DFT results

Calculations on La2Cu2In (space group P4/mbm) with r²SCAN yield a resistivity ρa at T = 300 K of 86 micro-ohm cm and a ρ (I ∥ c) at 300 K of 65 micro-ohm cm.
Calculations on CaLa₃N (space group Pm-3m) with r²SCAN+rVV10 yield a R at λ = 450 nm of 46 %, a R at λ = 550 nm of 56 %, a R at λ = 633 nm of 66 % and a R at λ = 650 nm of 64 %.
Calculations on MgPt5Ge (space group P4/mmm) with r²SCAN yield a Fermi-level density of states g(EF) in the presence of SOC of 0.62 per eV per atom.
With HSE06, we obtain for CGe₂Pb₂Si₃ (space group C2) a volume per atom of 22 Å³/atom.
With r²SCAN+rVV10, we obtain for AgGe₂Se₂Te (space group Cmc2₁) an occupied Te 5s band center relative to the Fermi level of -11.11 eV, a Te 5p orbital occupancy per atom of 4.3, an occupied Te 5p band center relative to the Fermi level of -2.56 eV, a Se 4p orbital occupancy per atom of 4.4 and an occupied Se 4p band center relative to the Fermi level of -3.05 eV.
Calculations on Cd₃KO₄Rb (space group Cm) with r²SCAN shifted to the HSE06 gap yield a calculated absorption onset relative to the band gap of 0.04 eV, a direct-transition absorption onset at α = 10 × 10⁴ cm⁻¹ of 2.57 eV, a direct absorption coefficient at 589 nm of 5.7 per μm and an ideal solar conversion efficiency of a 0.5 micron thick PV cell without phonon-assisted absorption of 26.6 %.
With r²SCAN, we obtain for La₅O₁₂Ti₂ (space group C2/m) a spontaneous magnetization of 0.040 T and a spin polarization at the Fermi level of -92 %.
With r²SCAN, we obtain for GeSi₈ (space group I4₁/amd) a ΔEf of 0.0 eV atom⁻¹.
With r²SCAN, we obtain for a-Nb2O5–La2O3–TiO2 (43.4 mol% Nb2O5, 33.6 mol% La2O3, 23 mol% TiO2) (remark: a learned potential made the glass) a total dielectric constant (electronic + ionic) of 20.385.
Calculations on M'-O₄TaY (space group P2/c) with GW (G0W0@r²SCAN) yield a calculated minimum direct band gap of 6.74 eV, a Z_VBM of 0.77, a quasiparticle renormalization factor Z at the CBM of 0.82, a calculated Eg (with SOC) of 6.28 eV and a calculated Eg^dir (with SOC) of 6.71 eV. Experimentally, it has an optical gap of 5.1 eV (at an unstated temperature, from absorption and luminescence, on a powder). Experimentally, O4TaY (C2/c) has a band gap of 5.0 eV (transmittance).
Calculations on Be₂HgSe₄Zn (space group Cm) (applied [100]–[010] shear of +1.8%) with HISS yield a calculated min. direct gap of 2.450 eV.
With r²SCAN, we obtain for the (110) surface plane of Cu₃OPSe₃ (space group Cm) (outermost layer half a layer of Se, subsurface Cu, from the bulk band edges) a CBM depth below vacuum of 4.5 eV.
Calculations on the (001) surface plane of Ca₅Se₄Te (space group I4/m) (outermost layer Ca5Se4Te, subsurface Ca5Se4Te, from the bulk band edges) with r²SCAN+rVV10 yield a surface ionization energy of 4.9 eV.
With HSE06, we obtain for C₈H₁₃BaCoNO₁₀ (space group P-1) a calculated band gap Eg of 4.9 eV.
With r²SCAN+rVV10, we obtain for Ba₂InS₅Sm (space group Cmc2₁) an electron effective mass m* of 0.34 m_e.
Calculations on neutral Cuᵢ in Cu₂O₈Sr₅ (space group I4/mmm) (calculated in a cell of 45 atoms) with AM05 yield a calculated E_gap (HOMO-LUMO) of 0.000 eV.